Calculated properties

At the r2SCAN+rVV10 level, PdSeO<sub>3</sub> (space group P2<sub>1</sub>/m, no. 11) shows a Bader partial charge averaged over Pd sites of 0.96 e, a Bader partial charge averaged over Se sites of 2.07 e and a Bader partial charge averaged over O sites of -1.01 e. According to r²SCAN, Na<sub>2</sub>AgRhF<sub>8</sub> (space group Cmmm, no. 65) has an energy above the hull (EAH) of 19 meV per atom, a cohesive energy (E<sub>coh</sub>) of 3.55 eV atom⁻¹ and a theoretical density of 4.03 g/cc. According to r2SCAN shifted to the HSE06 gap, BaCuGaP<sub>2</sub> (space group C2/m, no. 12) has a long-wavelength limit of the optical refractive index n<sub>∞</sub> of 3.36, an electronic dielectric constant of 11.3, an optical constant n at 589 nm of 3.97, a Δn (long-wavelength limit) of 0.097, a birefringence value (Δn) at λ = 589 nm of 0.755 and an E<sub>onset</sub> (direct absorption, α = 1/μm) of 1.04 eV. At the r2SCAN+rVV10 with HSE06 band edges level, a V<sub>S</sub> center in GaS (space group P-6m2, no. 187) (2g site at (0, 0, 0.35)) shows a zero-phonon line (ZPL) for hole capture at q = -1 of 1.67 eV, a relaxation energy for hole capture in charge state -1 of 0.39 eV, an average phonon energy for hole capture in charge state -1 of 25 meV, a lower bound on the Huang–Rhys factor S for hole capture in charge state -1 of 15.5, a classical energy barrier for hole capture by multiphonon emission at charge -1 of 1.05 eV and a free-to-bound emission peak (radiative hole capture, initial q = -1) of 1.28 eV. According to r²SCAN, the (100) surface of CaTa2O6 (space group Pmc21) has a specific surface energy of 1.29 J/m^2. At the r²SCAN level, TaNbZn<sub>2</sub> (space group P4/mmm, no. 123) shows a real permittivity ε′ at 633 nm of 2.7 and an imaginary part of the dielectric constant at a wavelength of 633 nm of 17. According to LDA, C<sub>12</sub>H<sub>10</sub>P<sub>2</sub>Te<sub>2</sub> (space group P1, no. 1) (at 4 gigapascals) (remark: doubtful: the gap is so narrow that the bands may be inverted) has a directional harmonic mean hole mass ⟨1/m<sub>h</sub>*⟩⁻¹ of 0.767 m_0. According to r²SCAN, MgSn<sub>2</sub>O<sub>5</sub> (space group Cmcm, no. 63) (calculated at 300 K) has a lattice contribution to the thermal conductivity parallel to a of 11 W/m·K, a lattice thermal conductivity κ<sub>l</sub> in the b direction of 10 W/m·K and a lattice thermal conductivity along the c axis of 12 W/m·K. At the r2SCAN+U level, CuCr(PO<sub>4</sub>)<sub>2</sub> (space group P2<sub>1</sub>/m, no. 11) shows an energy above the hull (EAH) of 53 meV per atom and a theoretical density of 3.99 g/cc. At the r²SCAN level, Sr<sub>2</sub>Cu<sub>2</sub>Si (space group C2/c, no. 15) shows a resistivity × MFP, worst axis of 95.1 ×10⁻¹⁶ Ω m². As measured, ZrTiO4 (Pbcn) has a refractive index of 2.2 (film, at 500 nm). According to r2SCAN, of the electrons alone, at long wavelengths, ZrTiO4 (space group I41/a) has a Δn of 0.185 and an optical index n of 2.347. At the r2SCAN+rVV10 level, Nd<sub>2</sub>(C<sub>2</sub>O<sub>4</sub>)<sub>3</sub>·6H<sub>2</sub>O (space group P-1, no. 2) shows a K<sub>0</sub> of 34 GPa. At the r²SCAN level, a random solid solution of Y<sub>0.625</sub>La<sub>0.375</sub>ScO<sub>3</sub> (space group Pnma, no. 62) shows a heat of formation of -3.83 eV atom⁻¹. According to r2SCAN+SOC, the (100) surface of Ca2Pd2Bi (space group C2/c) (14.6 Å film) (remark: doubtful: it includes the strain energy of another functional's geometry) has a specific surface energy of 0.81 J/m^2. At the r2SCAN+rVV10 level, MgZn<sub>3</sub>Te<sub>4</sub> (space group P-4m2, no. 115) shows a K<sub>0</sub> of 48 GPa. At the r²SCAN level, Ba2Au17 (space group R-3m) shows a volume per atom of 20.4 Å3/atom. According to r²SCAN, Y3Ir5B2 (space group P4/mbm) has an absorption cross section per unit volume of a small sphere in water from 400 to 700 nm of 16 μm²/μm³ and an absorption cross section per unit volume of a small sphere in water from 700 to 1350 nm of 3.9 μm²/μm³. At the r²SCAN level, ZrTiFe<sub>4</sub> (space group P-3m1, no. 164) shows an unscreened plasma frequency of 2.99 eV, a √⟨v_F²⟩ of 2.98 ×10⁵ m/s, a ρλ of 17.6 ×10⁻¹⁶ Ω m², a ħω_p,min of 2.73 eV, a ħω_p (max) of 3.47 eV and a ρλ product along the best axis of 12.7 ×10⁻¹⁶ Ω m². At the r²SCAN level, a (103)-oriented LuScTi<sub>4</sub>Ni<sub>8</sub>Pd<sub>10</sub> surface (space group P4/mmm, no. 123) (treated as non-magnetic) shows a specific surface energy of 2.07 J/m^2. At the HSEsol level, ScAlN<sub>2</sub> (space group Pna2<sub>1</sub>, no. 33) shows a calculated minimum direct energy gap of 3.92 eV, a theoretical density of 3.52 g/cc and an energy relative to the most stable decomposition products of 194 meV per atom. At the r2SCAN+U level, Ba<sub>5</sub>Y<sub>8</sub>Ni<sub>4</sub>O<sub>21</sub> (space group I4/m, no. 87) shows an opposite-spin valence band edge below the VBM of 0.05 eV and a width of the fully spin-polarized energy window above the CBM of 0.26 eV. At the SevenNet-0 (machine-learned potential) level, Cr<sub>2</sub>Fe<sub>3</sub>Sn<sub>3</sub> (space group Pmmm, no. 47) shows a minimum optical phonon frequency ω<sub>min</sub> at the Γ point (imaginary modes negative) of -99.98 1/cm. According to GGA-PBEsol, YNi<sub>2</sub>P<sub>2</sub> (space group P-3m1, no. 164) (same cell size and shape as ScNi<sub>2</sub>P<sub>2</sub>) has a phonon-limited in-plane resistivity ρ<sub>ab</sub> at 300 K of 18.73 μΩ-cm, a c-axis resistivity due to electron-phonon scattering at 300 K of 19.76 μΩ-cm, a λ<sub>ep</sub> of 0.389 and an electronic MFP λ<sub>e</sub> (T = 300 K) of 6.837 nm. According to r2SCAN+rVV10 and r2SCAN, Zn<sub>2</sub>TeSe (space group P-4m2, no. 115) has a maximum thickness-shear-mode (TSM) coupling coefficient k² of 0.0 %, a largest thin-film piezoelectric coefficient e<sub>31</sub>,f of 0.03 C m⁻² and a max. energy harvesting FoM of 0 GPa. According to HSE, GdGaO3 (space group Pnma) has a calculated minimum direct energy gap of 5.72 eV, a theoretical density of 8.14 g/cc and an energy relative to the most stable decomposition products of 39 meV per atom. According to r2SCAN shifted to the HSE06 gap, Ba<sub>2</sub>BiPuO<sub>6</sub> (space group C2/m, no. 12) has an index of refraction at 589 nm along a principal axis tilted 22° from b of 2.49, a RI at 589 nm (vibration direction 26° from a) of 2.52 and a n at 589 nm along the indicatrix axis 18° from the crystallographic c axis of 2.53. According to HSE, MoN (space group P6<sub>3</sub>/mmc, no. 194) (+2.4% biaxial (10-10) strain at constant perpendicular cell length) has a minimum optical phonon frequency ω<sub>min</sub> at the Γ point (imaginary modes negative) of 103.9 1/cm. Measurements on N2 (Pa-3) find an optical gap of 8.5 eV (film, 6 K, VUV absorption). At the HSE06+D3(BJ) level, N (space group Immm, no. 71) (at 3 gigapascals) shows a calculated band-gap energy of 8.59 eV. According to GGA-PBEsol, Be2CdHgTe4 (space group I-4) (remark: doubtful) has an average high-frequency dielectric constant of 9.519, a directionally averaged lattice thermal conductivity κ<sub>L</sub> at 300 K of 3.581 W/m·K, a lattice thermal conductivity perpendicular to the c axis at 300 K of 3.815 W/m·K, a c-axis lattice thermal conductivity at 300 K of 3.112 W/m·K, a direction-averaged lattice contribution to the thermal conductivity at 300 K with every element isotopically pure of 3.636 W/m·K and a direction-averaged n(0) of 3.085. At the r²SCAN level, Mg15Al (space group P-6m2) (remark: metallic, and in good metals electrons carry most of the heat) shows a Pugh's ratio B/G of 1.79, a longitudinal sound velocity of 6.28 km s⁻¹, a v<sub>t</sub> of 3.55 km s⁻¹, a mean sound velocity v<sub>m</sub> of 3.95 km s⁻¹, a characteristic Debye temperature Θ of 419 K and a glass limit of κ<sub>lat</sub> of 0.95 W/m·K. In the lab, TiF3 (R-3c) shows a formation enthalpy of -1436.2 kJ/mol (298 K). According to B3LYP, rhombohedral TiF<sub>3</sub> (space group R-3c, no. 167) has a heat of formation of -3.81 eV atom⁻¹. At the r2SCAN with HSE06 band edges level, a F<sub>i</sub> center in Ba(BF<sub>4</sub>)<sub>2</sub> (space group C2/m, no. 12) shows an emission bandwidth at 300 K for electron capture by a center of charge 0 of 0.97 eV.